Simulation summary

According to r2SCAN+rVV10, Zr₂S₃ [P6₃/mmc] has a magnetization M of 0.0 μB per atom.
According to r2SCAN+U, LiCrO(SO4) [P-1] has a magnetization M of 0.0 μB per atom.
At the r2SCAN+D4 level, BiSbBr₂ [C2/m] shows a ρ_calc of 5.87 g/cm^3 and an energy relative to the most stable decomposition products of 30 meV per atom.
Measurements on NaLiTe (Pnma) find a volume of 25.07 Å³/atom (diffraction). At the r2SCAN+rVV10 level, NaLiTe [P63mc] shows an average volume per atom of 24 Å³ per atom.
At the Boltzmann equation in PET-MAD, on a structure that the potential relaxed and DFT didn't level, Ba₂TiSnO₆ [Fm3̄m] (temperature: 300) shows a relative coherence contribution to the lattice thermal conductivity at 300 K (BTE, machine-learned potential) of 6 %, a four-phonon scattering fraction for heat-carrying phonons at 300 K (BTE, MLIP) of 6 % and a mean free path above which phonons carry half of the heat at 300 K (Boltzmann transport, machine-learned potential) of 24.5 nm.
At the HSE06 hybrid DFT level, NbVO₅ [Cmcm] shows a theoretical direct gap Eg^dir of 2.45 eV.
According to r2SCAN+U, Ag3Mn2Sb3O12 [R3] has a ρ_calc of 6.42 g/cm^3 and an energy relative to the most stable decomposition products of 64 meV per atom.
At the PBE+D3(BJ) level, CuAu-ordered GaAlAs2 [P-4m2] (-3.6% uniaxial strain along [001], other dimensions held) shows a theoretical electronic band gap of 1.1 eV.
At the r2SCAN meta-GGA level, CsLiHfSe₃ [Cmcm] shows an electronic part of the relative permittivity (εel) of 6.12, a frequency of the softest optical mode at the Brillouin-zone center of 34 cm⁻¹, a highest zone-centre vibrational frequency including the LO shift of 455 cm⁻¹ and a mean polar phonon frequency of 45 cm⁻¹.
Experimentally, MgSiO3 (enstatite, Pbca) has a density of 3.2 g/cm³ (approximate value). At the r2SCAN meta-GGA level, high-temperature clinoenstatite (MgSiO₃) [C2/c] shows a ρ_calc of 3.10 g/cm^3, an energy relative to the most stable decomposition products of 7 meV per atom and a cohesive energy per atom of 6.04 eV per atom.
According to r2SCAN, of the electrons alone, at long wavelengths, Na3PS4 [I-43m] has a refractive index of 1.978 and a birefringence of 0.000.
According to HSE06 hybrid DFT, RbAcS₂ [P6₃/mmc] has a theoretical direct gap Eg^dir of 3.93 eV and a ρ_calc of 4.73 g/cm^3.
In the lab, Zr0.5Ti0.5O2 (alloy, Pbcn) shows a band gap of 3.65 eV (diffuse reflectance at room temperature). According to mBJ, ordered Zr₀.₅Ti₀.₅O₂ [Cmmm] has a theoretical direct gap Eg,dir of 3.099 eV.
According to r2SCAN meta-GGA, Y₂BeN₂S [R3̄m] has a formation energy of -1.8 eV per atom.
According to GGA-PBE, K₅Hg₂ [C2/c] (NSP calculation) has a ρ_calc of 2.71 g/cm^3, a cohesive energy per atom of 0.83 eV per atom and a Fermi-level density of states of 0.53 per eV per atom.
According to r2SCAN meta-GGA, Ba₂(PO₄)I [P2₁/c] has an EST(h⁺) of 0.77 eV and an ε_STH − ε_VBM of 2.07 eV.
According to GGA-PBEsol, KLaHfTiO₆ [F4̄3m] has an electron effective mass of 0.60 m₀.
At the r2SCANh level, Lu2MgO4 [Fd-3m] shows a theoretical direct gap Eg^dir of 5.19 eV, a ρ_calc of 7.71 g/cm^3 and an energy relative to the most stable decomposition products of 141 meV per atom.
According to anisotropic Eliashberg theory in PBEsol, HfCuSiAs [P4/nmm] has a critical temperature within the anisotropic Migdal–Eliashberg formalism of 0.0 K.
At the r2SCAN+rVV10 level, double perovskite Cs₂BiCuCl₆ shows a ρ_calc of 4.42 g/cm^3, an energy relative to the most stable decomposition products of 2 meV per atom and a cohesive energy per atom of 3.24 eV per atom.
According to r2SCAN meta-GGA, TaOs3C [Pm-3m] has a formation energy of 0.2 eV per atom.
According to r2SCAN+U+rVV10, Fe₂CrBr₆ [Pnnm] has a ρ_calc of 4.74 g/cm^3 and an energy relative to the most stable decomposition products of 56 meV per atom.
At the PET-OMat level, MgNi₃B [Pm3̄m] shows an isochore slope dP/dT at 300 K computed with a machine-learned force field of 4.40 MPa/K.
At the r2SCAN meta-GGA level, CdSiSe₂S [C222₁] shows an average volume per atom of 27 Å³ per atom.